padmaite (BiPdSe) by r2SCAN => energy above the convex hull 0.0 meV/atom, cohesive energy per atom 3.38 eV atom⁻¹, density of states at the Fermi level 0.39 per eV per atom, Sommerfeld parameter γ from the bare DOS at E_F 2.76 mJ/(mol K²), D_calc 9.55 g cm⁻³, ΔE_f with SOC -0.365 eV atom⁻¹; vs experimental value: density = 9.86 g/cm³ (padmaite)
Hf2GaAl5 [Pbam, No. 55] by r2SCAN => energy above the convex hull 45 meV/atom, cohesive energy per atom 4.59 eV atom⁻¹, density of states at the Fermi level 0.40 per eV per atom, Sommerfeld parameter γ from the bare DOS at E_F 7.60 mJ/(mol K²), D_calc 6.98 g cm⁻³, ΔE_f with SOC -0.399 eV atom⁻¹
Sr2Au3Ga4Sb [P-4m2, No. 115] by r2SCAN => energy above the convex hull 68 meV/atom, cohesive energy per atom 3.36 eV atom⁻¹, density of states at the Fermi level 0.31 per eV per atom, Sommerfeld parameter γ from the bare DOS at E_F 7.4 mJ/(mol K²), D_calc 8.68 g cm⁻³, ΔE_f with SOC -0.601 eV atom⁻¹
Cu6CoO8 [Fm-3m] by r2SCAN+U => density of states at the Fermi level 0.20 per eV per atom, Sommerfeld parameter γ from the bare DOS at E_F 7.2 mJ/(mol K²), D_calc 5.18 g cm⁻³
V4Ru4Rh5 [I4/m, No. 87] by r2SCAN => energy above the convex hull 87 meV/atom, cohesive energy per atom 5.74 eV atom⁻¹, density of states at the Fermi level 0.81 per eV per atom, Sommerfeld parameter γ from the bare DOS at E_F 24.7 mJ/(mol K²), D_calc 10.63 g cm⁻³
TaV2Ga [P4/mmm, No. 123] by r2SCAN => energy above the convex hull 59 meV/atom, cohesive energy per atom 5.25 eV atom⁻¹, density of states at the Fermi level 0.50 per eV per atom, Sommerfeld parameter γ from the bare DOS at E_F 4.76 mJ/(mol K²), D_calc 9.62 g cm⁻³, ΔE_f with SOC -0.221 eV atom⁻¹
MgZrNi [P-62m, No. 189] by PBEsol+DMFT => electronic specific-heat coefficient γ 5.847 mJ/(mol K²)
NiB [P63/mmc] by PBEsol+DMFT => electronic specific-heat coefficient γ 2.428 mJ/(mol K²)
MgMn4Sn [F-43m] by PBEsol+DMFT => electronic specific-heat coefficient γ 47.382 mJ/(mol K²)
BaYSe2 [R-3m] by r2SCAN+rVV10 => energy above the convex hull 6 meV/atom, cohesive energy per atom 5.21 eV atom⁻¹, density of states at the Fermi level 0.39 per eV per atom, Sommerfeld parameter γ from the bare DOS at E_F 3.68 mJ/(mol K²), D_calc 5.57 g cm⁻³
NbMo2(10-10) slab [P-3m1, No. 164], 7.8 Å film by PBEsol+DMFT => electronic specific-heat coefficient γ 7.680 mJ/(mol K²)
MgInSn2 [P4/mmm] by r2SCAN => energy above the convex hull 114 meV/atom, cohesive energy per atom 2.64 eV atom⁻¹, density of states at the Fermi level 0.39 per eV per atom, Sommerfeld parameter γ from the bare DOS at E_F 3.72 mJ/(mol K²), D_calc 6.16 g cm⁻³, ΔE_f with SOC 0.019 eV atom⁻¹
VWSi2 [Pm] by PET-OMat, harmonic, on a structure that the potential relaxed and DFT didn't => first phononic band gap edge ratio from a machine-learned interatomic potential (upper/lower, 1 when there is no gap) 1, vibrational zero-point energy calculated with a machine learning force field 47.5 meV/atom, S_vib (298 K, MLIP) 97.2 J/(mol K)
Sc3MnIr4 [P4/mmm] by r2SCAN => energy above the convex hull 36 meV/atom, cohesive energy per atom 6.40 eV atom⁻¹, density of states at the Fermi level 0.33 per eV per atom, Sommerfeld parameter γ from the bare DOS at E_F 6.24 mJ/(mol K²), D_calc 12.47 g cm⁻³, ΔE_f with SOC -0.904 eV atom⁻¹
CaPdNiP2 [I-4m2] by PBEsol+DMFT => electronic specific-heat coefficient γ 5.855 mJ/(mol K²)
Mo3Rh5 [Amm2] by r2SCAN => energy above the convex hull 23 meV/atom, cohesive energy per atom 5.73 eV atom⁻¹, density of states at the Fermi level 0.82 per eV per atom, Sommerfeld parameter γ from the bare DOS at E_F 15.44 mJ/(mol K²), D_calc 11.69 g cm⁻³
BaZrGe2O7 [C2, No. 5] by r2SCAN => lattice vibrational entropy at 50 K 18 J/(mol K), lattice vibrational entropy at 100 K 62 J/(mol K), lattice vibrational entropy at 200 K 152 J/(mol K), lattice vibrational entropy at 298 K 227 J/(mol K), lattice vibrational entropy at 600 K 388 J/(mol K), lattice vibrational entropy at 1000 K 521 J/(mol K)
69.3SiO2–30.7Al2O3 glass (mol%) by r2SCAN+rVV10 (remark: a learned potential made the glass) => vibrational entropy at 300 K 1.67 k_B per atom, ZPVE 98.5 meV/atom
Hf10MnSb5 [I422, No. 97] by r2SCAN => energy above the convex hull 0.0 meV/atom, cohesive energy per atom 5.49 eV atom⁻¹, density of states at the Fermi level 0.66 per eV per atom, Sommerfeld parameter γ from the bare DOS at E_F 25.0 mJ/(mol K²), D_calc 12.09 g cm⁻³, ΔE_f with SOC -0.521 eV atom⁻¹
Ti12Ga3Sn [Pmmm] by r2SCAN => energy above the convex hull 21 meV/atom, cohesive energy per atom 4.57 eV atom⁻¹, density of states at the Fermi level 1.03 per eV per atom, Sommerfeld parameter γ from the bare DOS at E_F 38.9 mJ/(mol K²), D_calc 5.60 g cm⁻³, ΔE_f with SOC -0.325 eV atom⁻¹
WCrSi4 [P4/mmm] by r2SCAN => energy above the convex hull 21 meV/atom, cohesive energy per atom 5.29 eV atom⁻¹, density of states at the Fermi level 0.06 per eV per atom, Sommerfeld parameter γ from the bare DOS at E_F 0.84 mJ/(mol K²), D_calc 7.66 g cm⁻³, ΔE_f with SOC -0.256 eV atom⁻¹
Ti6Al2Ge [P-62m] by r2SCAN => energy above the convex hull 51 meV/atom, cohesive energy per atom 4.76 eV atom⁻¹, density of states at the Fermi level 0.76 per eV per atom, Sommerfeld parameter γ from the bare DOS at E_F 16.11 mJ/(mol K²), D_calc 4.55 g cm⁻³
Sc2NiZn [P4/mmm, No. 123] by r2SCAN => energy above the convex hull 0.0 meV/atom, cohesive energy per atom 3.98 eV atom⁻¹, density of states at the Fermi level 0.58 per eV per atom, Sommerfeld parameter γ from the bare DOS at E_F 5.52 mJ/(mol K²), D_calc 5.22 g cm⁻³
Ruddlesden-Popper Ba2ZrO4 by r2SCAN => equilibrium volume at room temperature 17.15 A^3/atom, density at room temperature 5.95 g cm⁻³, static-lattice bulk modulus 116 GPa, inverse compressibility at 0 K 114 GPa, inverse compressibility at room temperature 111 GPa, C_p(300 K) 152.6 J/(mol K); vs experimental value: volume = 17.16 Å³/atom (diffraction)